When La6Pd13Zn4 [Im-3m] is calculated with r2SCAN, the λ_ep⟨(ħω)²⟩ is 35.6 meV² and the Allen-Dynes logarithmic average frequency ω_ln (r2SCAN, any SOC correction included) is 10.1 meV.
When holes in Cu2BeSnS4 [I-42m] is calculated with HSE06 with spin–orbit coupling, the Seebeck coefficient at 300 K and a carrier concentration of 1e+18 cm⁻³ is 534 μV K⁻¹, the Seebeck coefficient at 300 K and a carrier concentration of 1e+19 cm⁻³ is 337 μV K⁻¹, the Seebeck coefficient at 300 K and a carrier concentration of 1e+20 cm⁻³ is 155 μV K⁻¹ and the Seebeck coefficient at 300 K and a carrier concentration of 1e+21 cm⁻³ is 55 μV K⁻¹.
We ran r²SCAN+rVV10 on ZrMoSeTe3 [P3m1] and found that its frequency of the lowest Γ-point optical mode (negative values denote imaginary frequencies) is 20.04 cm^-1.
We ran r2SCAN on Y2InN [P6_3/mmc] and found that its real dielectric function ε_1(633 nm) is 2.3 and its imaginary permittivity ε″ at 633 nm is 12.
When an ultrathin sheet of 4H-PbI2 (2-layer) is calculated with PBEsol+D3, the theoretical smallest valence-to-conduction band gap at the same k-point is 2.440 eV. In the lab, PbI2 (P63mc) shows an optical gap of 2.58 eV (nanostructure, 3 layers, 3 nm, 4 K, exciton photoluminescence peak wavelength).
We ran r2SCAN on Mo2SiP [Imm2] and found that its imaginary part of the dielectric constant due to interband transitions at 3 eV is 16 and its imaginary part of the dielectric constant due to interband transitions at 5 eV is 13.
When Li3Tl2Br5 [C2/m] is calculated with r²SCAN shifted to the HSE06 gap with spin–orbit coupling, the refractive index n (λ → ∞) is 2.00, the electronic contribution to the dielectric constant is 4.02, the index of refraction at 589 nm is 2.08, the long-wavelength birefringence is 0.041, the double refraction for 589 nm light is 0.049 and the Abbe coefficient is 18.
When Hf3TiFe4 [P4/mmm] is calculated with HSE06 (remark: doubtful: it includes the strain energy of another functional's geometry), the ΔE_f is 0.10 eV per atom.
When Gd5Pt2In4 [Pbam] is calculated with r2SCAN, the net spin moment μ_S from a spin-orbit calculation is 7.98 μB per formula unit.
We ran r2SCAN on the (110) surface of InNbF6 [Fm-3m] (ending in 2 F over InNbF2, from the bulk band edges) and found that its surface electron affinity χ is 4.30 eV.
We ran r²SCAN+U on Ca2VO3 [Immm] and found that its energy above the convex hull is 42 meV atom⁻¹ and its crystallographic density D_x is 4.01 g/cm3.
When RbCuIn2Br8 [R-3] is calculated with r²SCAN+rVV10 shifted to the HSE06 gap, the ordinary index n_o at 589 nm (E ⊥ c) is 2.04 and the refractive index at 589 nm for light polarized along c is 1.97.
When La5O2NS4 [C2/m] is calculated with r2SCAN, the energy above the convex hull is 3 meV atom⁻¹, the E_coh per atom is 6.30 eV per atom and the crystallographic density D_x is 5.41 g/cm3.
When WMoS4 [P-6m2] (ordered, space group P-6m2, 50% unlike pairs) is calculated with LDA (remark: doubtful: it includes the strain energy of another functional's geometry), the ΔE_f is -1.07 eV per atom.
We ran HSE06 with spin–orbit coupling on mobile electrons in BTe [R-3m] and found that its peak relaxation-time-normalized power factor at 300 K is 45 ×10¹⁰ W/(m K² s), its peak relaxation-time-normalized power factor at 600 K is 98 ×10¹⁰ W/(m K² s) and its peak relaxation-time-normalized power factor at 900 K is 150 ×10¹⁰ W/(m K² s).
When 1T-NbSe2 (+0.75% uniaxial deformation along [1-100]) is calculated with r²SCAN+D3(BJ), the D(E) averaged from about 0.2 eV below to about 0.2 eV above E_F is 0.608 states/eV per atom, the avg. Fermi velocity v_F is 4.490 10⁵ m/s, the strain energy E_s is 0.331 meV atom⁻¹ and the uniaxial normal stress (compression negative) is 0.868 GPa.
When antisite silicon on the sulfur sublattice in Ag10Si3S11 [P-1] (2i site at (0.28, 0.16, 0.61), under the growth conditions most favorable for the defect) is calculated with r²SCAN with HSE06 band edges, the charge-state -2 formation energy (E_F at the VB maximum) is 6.11 eV.
We ran evGW0 from r²SCAN on Cd5Te4Se [P3m1] and found that its lowest direct quasiparticle bandgap at the evGW₀ level is 1.41 eV. In the lab, Cd5Te4Se (alloy, F-43m) shows a band gap of 1.43 eV (photoluminescence).
When Mn5Pt6Ga [Immm] is calculated with r²SCAN with spin–orbit coupling, the magnetic anisotropy constant K is 0.71 MJ/m³, the μ₀H_a is 6.3 T, the κ (magnetic hardness) is 3.33, the theoretical (BH)_max is 16 kJ/m³ and the magnetic polarization J (spin only) is 0.28 T.
We ran HSE06 on LuNb2Al4 [I4/mmm] and found that its cell volume per atom is 18.2 Å3/atom.
When Ba vacancy in cubic BaZrO3 [Pm-3m] (in the growth that favours it most) is calculated with r²SCAN with HSE06 band edges, the defect formation energy at mid-gap is 0.35 eV.
When SrMg2Cu9 [P6_3/mmc] is calculated with r2SCAN, the optical reflectivity R at 450 nm is 61 %, the optical reflectivity R at 550 nm is 69 %, the optical reflectivity R at 633 nm is 76 % and the optical reflectivity R at 650 nm is 76 %.
We ran r2SCAN on Ru3LiSi2 [P4/mmm] and found that its cell volume per atom is 12.4 Å3/atom.
We ran r²SCAN with spin–orbit coupling on mobile holes (h⁺) in Ca2HfS4 [Cmmm] and found that its peak relaxation-time-normalized power factor at 300 K is 13 ×10¹⁰ W/(m K² s), its peak relaxation-time-normalized power factor at 600 K is 33 ×10¹⁰ W/(m K² s) and its peak relaxation-time-normalized power factor at 900 K is 49 ×10¹⁰ W/(m K² s).